{"compound": "Zr5Sb3As", "space_group": "No. 193", "method": "r²SCAN+rVV10, harmonic", "top of the phonon spectrum by r2SCAN [cm⁻¹]": 270, "vibrational entropy at 298 K by r2SCAN [J/(mol K)]": 315.0, "most imaginary phonon (negative, or 0 if there is none) by r2SCAN [cm⁻¹]": 0, "root-mean-square displacement of Sb along one axis at 0 K by r2SCAN [Å]": 0.034, "mean frequency of Sb's vibrations by r2SCAN [cm⁻¹]": 137, "mean force constant of Sb by r2SCAN [N/m]": 148}
{"compound": "ZnGeF4", "space_group": "No. 2", "method": "r²SCAN+rVV10", "vibrational entropy (50 K) [J/(mol K)]": 18.0, "vibrational entropy (100 K) [J/(mol K)]": 53.4, "vibrational entropy (200 K) [J/(mol K)]": 117.6, "vibrational entropy (298 K) [J/(mol K)]": 166.8, "vibrational entropy (600 K) [J/(mol K)]": 263.4, "vibrational entropy (1000 K) [J/(mol K)]": 337.8}
{"compound": "Ti2MnIn", "space_group": "No. 123", "method": "r2SCAN", "cohesive energy [eV/atom]": 3.95, "states at Fermi level [per eV per atom]": 0.52, "unenhanced Sommerfeld coefficient [mJ/(mol K²)]": 4.92, "density [g/cm³]": 6.56}
{"compound": "amorphous Ge37Ga6Te57", "method": "r²SCAN+rVV10", "remark": "a learned potential made the glass", "vibrational entropy at 300 K [k_B per atom]": 5.51, "zero-point energy [meV/atom]": 20.8}
{"compound": "Ba2InGaN", "space_group": "No. 11", "method": "r²SCAN+rVV10", "energy above hull [meV/atom]": 46, "cohesive energy [eV/atom]": 3.63, "states at Fermi level [per eV per atom]": 0.39, "unenhanced Sommerfeld coefficient [mJ/(mol K²)]": 4.60, "density [g/cm³]": 5.35}
{"compound": "HfPdGa", "space_group": "No. 194", "method": "r2SCAN", "energy above hull [meV/atom]": 54, "cohesive energy [eV/atom]": 5.13, "states at Fermi level [per eV per atom]": 0.41, "unenhanced Sommerfeld coefficient [mJ/(mol K²)]": 2.91, "density [g/cm³]": 11.69, "formation energy with spin-orbit coupling [eV/atom]": -0.697}
{"compound": "SrRh5P2", "space_group": "Immm", "method": "r²SCAN, quasi-harmonic to first order, at constant pressure, with the electrons' part, if any", "heat capacity at constant pressure at 300 K by r2SCAN [J/(mol K)]": 190.4}
{"compound": "Mg2CdO3", "space_group": "No. 164", "method": "r2SCAN", "lowest optical phonon at the zone centre (negative if imaginary) [cm⁻¹]": 133.4, "mean linear thermal expansion coefficient at 300 K [10⁻⁶/K]": 10.90, "thermal expansion coefficient across the c axis at 300 K [10⁻⁶/K]": 11.23, "thermal expansion coefficient along the c axis at 300 K [10⁻⁶/K]": 10.23, "mean Grüneisen parameter at 300 K": 1.669, "heat capacity at constant pressure at 300 K [J/(mol K)]": 121.26}
{"compound": "CdPtCl6", "space_group": "No. 163", "method": "r²SCAN+rVV10", "isochoric heat capacity (50 K) [J/(mol K)]": 60.0, "isochoric heat capacity (100 K) [J/(mol K)]": 116.8, "isochoric heat capacity (200 K) [J/(mol K)]": 168.0, "isochoric heat capacity (298 K) [J/(mol K)]": 184.0, "isochoric heat capacity (600 K) [J/(mol K)]": 195.2, "isochoric heat capacity (1000 K) [J/(mol K)]": 198.4}
{"compound": "Mn4Rh3Pt", "space_group": "No. 139", "method": "r²SCAN, harmonic", "ratio of the lowest phonon gap's upper edge to its lower (1 if there is no gap) by r2SCAN": 1, "zero-point energy by r2SCAN [meV per atom]": 31.5, "vibrational entropy at 298 K by r2SCAN [J/(mol K)]": 258.4}
{"compound": "MnRh4AuGa2", "space_group": "No. 123", "method": "r2SCAN", "energy above hull [meV/atom]": 102, "cohesive energy [eV/atom]": 4.71, "states at Fermi level [per eV per atom]": 0.59, "unenhanced Sommerfeld coefficient [mJ/(mol K²)]": 11.20, "density [g/cm³]": 11.7, "formation energy with spin-orbit coupling [eV/atom]": -0.450}
{"compound": "La4MnSi3O13", "space_group": "No. 173", "method": "r²SCAN+U", "isochoric heat capacity (50 K) [J/(mol K)]": 67, "isochoric heat capacity (100 K) [J/(mol K)]": 178, "isochoric heat capacity (200 K) [J/(mol K)]": 311, "isochoric heat capacity (298 K) [J/(mol K)]": 384, "isochoric heat capacity (600 K) [J/(mol K)]": 475, "isochoric heat capacity (1000 K) [J/(mol K)]": 504}
{"compound": "Ti2Ga3Al4", "space_group": "C2/m", "method": "r2SCAN", "energy above hull [meV/atom]": 84, "cohesive energy [eV/atom]": 3.89, "states at Fermi level [per eV per atom]": 0.40, "unenhanced Sommerfeld coefficient [mJ/(mol K²)]": 8.37, "density [g/cm³]": 4.84}
{"compound": "SrTi2O5", "space_group": "No. 5", "method": "r2SCAN", "vibrational entropy (50 K) [J/(mol K)]": 12.8, "vibrational entropy (100 K) [J/(mol K)]": 41.6, "vibrational entropy (200 K) [J/(mol K)]": 104.8, "vibrational entropy (298 K) [J/(mol K)]": 160.0, "vibrational entropy (600 K) [J/(mol K)]": 279.2, "vibrational entropy (1000 K) [J/(mol K)]": 376.0}
{"compound": "ScHf2VC4", "space_group": "No. 10", "method": "PBEsol+DMFT", "electronic heat capacity coefficient γ [mJ/(mol K²)]": 3.904}
{"compound": "gold(III) oxide (Au2O3)", "space_group": "No. 43", "method": "PET-OMAD-S (machine-learned potential)", "lowest optical phonon at the zone centre (negative if imaginary) [cm⁻¹]": 86.91, "mean linear thermal expansion coefficient at 300 K [10⁻⁶/K]": 5.587, "mean Grüneisen parameter at 300 K": 0.569, "heat capacity at constant pressure at 300 K [J/(mol K)]": 96.35, "entropy at 298.15 K [J/(mol K)]": 110.30, "experiment": "heat capacity = 114.01 J/(mol K) (298 K), standard entropy = 125 J/(mol K) (298 K)"}
{"compound": "LuCu2", "space_group": "No. 74", "method": "r2SCAN", "energy above hull [meV/atom]": 0.0, "cohesive energy [eV/atom]": 4.31, "states at Fermi level [per eV per atom]": 0.51, "unenhanced Sommerfeld coefficient [mJ/(mol K²)]": 3.63, "density [g/cm³]": 10.08, "experiment": "Sommerfeld coefficient = 5.7 mJ/(mol K²) (from 1.5 to 300 K, from the heat capacity, on a polycrystal)"}
{"compound": "Ni3FeS4", "space_group": "No. 215", "method": "r2SCAN", "energy above hull [meV/atom]": 43, "cohesive energy [eV/atom]": 4.26, "states at Fermi level [per eV per atom]": 0.50, "unenhanced Sommerfeld coefficient [mJ/(mol K²)]": 9.44, "density [g/cm³]": 4.39}
{"compound": "Al2Si2O7", "space_group": "No. 15", "method": "r2SCAN", "isochoric heat capacity (50 K) [J/(mol K)]": 11, "isochoric heat capacity (100 K) [J/(mol K)]": 45, "isochoric heat capacity (200 K) [J/(mol K)]": 117, "isochoric heat capacity (298 K) [J/(mol K)]": 165, "isochoric heat capacity (600 K) [J/(mol K)]": 233, "isochoric heat capacity (1000 K) [J/(mol K)]": 257}
{"compound": "Fe6Pd5Pt", "space_group": "No. 71", "method": "r2SCAN", "energy above hull [meV/atom]": 13, "cohesive energy [eV/atom]": 4.67, "states at Fermi level [per eV per atom]": 0.61, "unenhanced Sommerfeld coefficient [mJ/(mol K²)]": 17.2, "density [g/cm³]": 10.71, "formation energy with spin-orbit coupling [eV/atom]": -0.155}
{"compound": "non-crystalline 78.8SiO2–16.4B2O3–4.8Al2O3 (mol%)", "method": "r²SCAN+rVV10", "remark": "a learned potential made the glass; the cells have voids", "vibrational entropy at 300 K [k_B per atom]": 1.68, "zero-point energy [meV/atom]": 110}
{"compound": "germanium phosphide (GeP)", "space_group": "No. 160", "method": "r²SCAN+rVV10", "energy above hull [meV/atom]": 8, "cohesive energy [eV/atom]": 3.82, "states at Fermi level [per eV per atom]": 0.012, "unenhanced Sommerfeld coefficient [mJ/(mol K²)]": 0.06, "density [g/cm³]": 3.92, "experiment": "GeP (tetragonal high-pressure phase (distorted NaCl), quenched, I4mm): density = 4.9 g/cm³ (X-ray density)"}
{"compound": "Mg5Ag6Sn", "space_group": "No. 65", "method": "r2SCAN", "energy above hull [meV/atom]": 16, "cohesive energy [eV/atom]": 2.59, "states at Fermi level [per eV per atom]": 0.22, "unenhanced Sommerfeld coefficient [mJ/(mol K²)]": 6.2, "density [g/cm³]": 6.67, "formation energy with spin-orbit coupling [eV/atom]": -0.168}
{"compound": "MgGe(PO4)2", "space_group": "No. 12", "method": "r2SCAN", "vibrational entropy (50 K) [J/(mol K)]": 5, "vibrational entropy (100 K) [J/(mol K)]": 28, "vibrational entropy (200 K) [J/(mol K)]": 95, "vibrational entropy (298 K) [J/(mol K)]": 160, "vibrational entropy (600 K) [J/(mol K)]": 318, "vibrational entropy (1000 K) [J/(mol K)]": 456}